Computed values

Formula & Symmetry & Case & Functional & Remark & Result \\
\hline
monoclinic F$_{8}$In$_{2}$Si & C2/m, no. 12 & - & r2SCAN+rVV10 & - & principal EFG component V$_{zz}$ at the In site -25.4 ×10²¹ V/m²; asymmetry parameter η of the In EFG tensor 0.46; unsigned quadrupole coupling constant (QCC) of In 474 MHz; highest nuclear quadrupole resonance frequency of indium 77.7 MHz; principal EFG component V$_{zz}$ at the Si site 1.62 ×10²¹ V/m²; asymmetry parameter η of the Si EFG tensor 0.84 \\
monoclinic Al$_{4}$GaPSb$_{4}$ & Cm, no. 8 & neutral Al vacancy defect (next to 4 Sb), 30-atom cell & HSE06 & - & computed largest spacing between adjacent energy levels near the Fermi level 0.395 eV; computed ε(lowest unoccupied) − ε(highest occupied) 0.000 eV \\
zirconium aluminum lanthanum titanium oxide glass (Zr$_{0.36}$Al$_{0.26}$La$_{0.26}$Ti$_{0.12}$O$_{1.74}$) & - & - & r2SCAN+rVV10 & a learned potential made the glass & specific heat capacity in the harmonic approximation at 500 K 0.554 kJ/(kg K); specific heat capacity in the harmonic approximation at 600 K 0.573 kJ/(kg K) \\
orthorhombic CaAl$_{2}$O$_{4}$ (monocalcium aluminate) & Pna2$_{1}$, no. 33 & - & a hybrid's calculation of manganese's light (HSE06 ΔSCF on r2SCAN+U's structure, scaled to measurement) & - & Mn²⁺ emission energy 2.247 eV \\
cubic Ba$_{2}$O$_{6}$TaZr & Fm$\bar{3}$m, no. 225 & on the lattice of Ba2TiTaO6 & r2SCAN+rVV10 & - & average DOS within approximately ±0.2 eV of the Fermi level 0.177 states/eV per atom \\
Na4YbGe2Se6 & C2 & - & r2SCAN & - & energy above the convex hull 13 meV per atom; crystal binding energy relative to isolated atoms 3.42 eV atom⁻¹; mass per unit volume 4.51 g/cm3; formation enthalpy with spin-orbit coupling -1.169 eV atom⁻¹ \\
rhombohedral NbSe$_{6}$SnZr & R3, no. 146 & - & rVV10 & - & softest optical mode frequency at q = 0 (negative if unstable) 46.50 cm-1 \\
triclinic As$_{2}$O$_{13}$V$_{4}$ & P1, no. 1 & - & r2SCAN & - & V 3d orbital occupancy per atom 3.0; V 3d-band center vs. VBM (occupied states) -3.70 eV; As 4s orbital occupancy per atom 0.5; As 4s-band center vs. VBM (occupied states) -10.59 eV; As 4p orbital occupancy per atom 1.1; As 4p-band center vs. VBM (occupied states) -6.87 eV \\
Si3C4 & C2/m & - & PBEsol & - & electron band mass 0.40 m0 \\
orthorhombic CeCsCuS$_{3}$ & Cmcm, no. 63 & p-type carriers & HSE06 + SOC & - & largest ratio of power factor to scattering time at room temperature with a thermopower of at least 100 μV/K in magnitude 5.9 ×10¹⁰ W/(m K² s) \\
triclinic Li$_{4}$O$_{5}$W & P$\bar{1}$, no. 2 & Nb substitutional on W & HSE06 & - & E(0/−1) - E$_{VBM}$ 1.01 eV; E$_{CBM}$ - E(0/−1) 4.05 eV \\
tetragonal CdCuOS & P4/nmm, no. 129 & +1.5% biaxial strain in the (100) plane & HSE06 & - & softest optical mode frequency at q = 0 (negative if unstable) -134.2 cm-1 \\
triclinic C$_{2}$H$_{8}$CdN$_{4}$O$_{8}$Re$_{2}$S$_{2}$ & P$\bar{1}$, no. 2 & - & r2SCAN+rVV10 shifted to the HSE06 gap & - & zero-frequency electronic refractive index 1.92; ε$_{∞}$ 3.69; refractive index at a wavelength of 589 nm 1.97; long-wavelength birefringence 0.128; refractive-index anisotropy at 589 nm 0.139; Abbe number (ν$_{d}$) 25 \\
Sr5In2P6 & Pbam & - & r2SCAN+rVV10 & - & c-axis electron effective mass 0.24 m0; electron effective mass along b 0.35 m0; electron effective mass along the a axis 1.6 m0 \\
monoclinic C$_{2}$HgLa$_{2}$ & C2/c, no. 15 & - & r2SCAN & - & L* 78; colour parameter a* -3; CIELAB b* 14; CIELAB chroma 14 \\
cubic MoF$_{3}$ (molybdenum trifluoride) & Pm$\bar{3}$m, no. 221 & - & r2SCAN+U & without LO-TO splitting & highest phonon wavenumber at q = 0 (without LO–TO splitting) 509 cm-1 \\
orthorhombic MnSO$_{4}$ (manganese(II) sulfate) & Cmcm, no. 63 & - & GW (G₀W₀@r2SCAN) & - & computed band-gap energy 7.10 eV \\
tetragonal C$_{12}$H$_{36}$Br$_{2}$P$_{4}$Tc & I$\bar{4}$2m, no. 121 & at 3 GPa & r2SCAN+rVV10 & - & computed band-gap energy 0.00 eV \\
body-centered cubic tantalum(110) deposited on rhombohedral barium titanate (11$\bar{2}$0) & - & - & r2SCAN+rVV10 & - & shortest film–substrate distance 2.08 Å; dipole-induced potential shift at the interface 1.39 eV \\
monoclinic As$_{2}$CsTe & P2$_{1}$/m, no. 11 & - & r2SCAN+rVV10 & - & energy above the convex hull 0.0 meV per atom; crystal binding energy relative to isolated atoms 2.92 eV atom⁻¹; mass per unit volume 4.73 g/cm3; formation enthalpy with spin-orbit coupling -0.573 eV atom⁻¹ \\
ScIrGe & Pnma & - & r2SCAN & - & elastic tensor component C$_{11}$ 238 GPa; elastic tensor component C$_{12}$ 82.6 GPa; elastic tensor component C$_{13}$ 125 GPa; elastic tensor component C$_{22}$ 269 GPa; elastic tensor component C$_{23}$ 160 GPa; elastic tensor component C$_{33}$ 281 GPa \\
monoclinic AgLaSe$_{4}$Sr$_{2}$ & P2/m, no. 10 & - & HSE06 & - & computed smallest direct gap 2.17 eV; computed band-gap energy (incl. SOC) 1.70 eV \\
orthorhombic GaLaNi$_{2}$ & Pmma, no. 51 & - & r2SCAN & - & worst-axis ρ$_{0λ}$ 21.0 ×10⁻¹⁶ Ω m² \\
tetragonal IrPdTi$_{6}$ & I4/mmm, no. 139 & - & r2SCAN & - & cell volume per atom 16.0 A^3/atom \\
rhombohedral Cd$_{4}$MgS$_{5}$ & R3m, no. 160 & self-trapped hole polaron & r2SCAN+rVV10 & no self-trapped carrier was found & polaron self-trapping energy 0.00 eV \\
hexagonal Al$_{3}$In$_{2}$RhY$_{3}$ & P$\bar{6}$2m, no. 189 & - & r2SCAN & - & B$_{0}$ 84 GPa \\
orthorhombic C$_{2}$GaV$_{5}$ & Immm, no. 71 & - & r2SCAN+rVV10 & - & second-largest principal plasma energy ħω_p as a fraction of the largest 0.96; total solar absorptance of a smooth, flat surface 42 %; visible light transmittance of a film 10 nm thick 21 %; plasmonic FOM (−Re ε/Im ε) at 633 nm 0.00; reflectance R at λ = 633 nm 55 %; polarization-dependent reflectance difference (633 nm) 10 points \\
rhombohedral O$_{3}$SbY & R$\bar{3}$, no. 148 & - & r2SCAN+U & - & cell volume per atom 19.0 A^3/atom \\
CsBaPO4 & P21/m & - & r2SCAN & - & density-of-states mass of conduction electrons 0.49 m0; effective density of states in the conduction band at room temperature 8.6e+18 cm⁻³; CB1–CB2 separation 0.66 eV; valence-band hole effective mass 11 m0; hole DOS effective mass 19 m0; effective valence band density of states (300 K) 2e+21 cm⁻³ \\
monoclinic Bi$_{2}$GeSe$_{5}$ & P2$_{1}$/c, no. 14 & - & r2SCAN+rVV10 & - & mass per unit volume 6.18 g/cm3; decomposition energy (negative if stable) 8 meV per atom; crystal binding energy relative to isolated atoms 3.21 eV atom⁻¹ \\
cubic Ca$_{3}$O$_{12}$Te$_{2}$Zn$_{3}$ & Ia$\bar{3}$d, no. 230 & neutral Ca vacancy defect, Ca-rich & r2SCAN & - & unrelaxed defect formation energy 11.47 eV; change in total magnetic moment 2 μ_B \\
monoclinic LaPS$_{4}$ & P2$_{1}$/m, no. 11 & - & r2SCAN+rVV10 and r2SCAN & - & wavenumber of the most intense infrared band 603 cm-1; maximum IR mode intensity 532 km/mol; IR intensity summed over all modes 1999 km/mol; ω$_{LO}$,max 632 cm-1 \\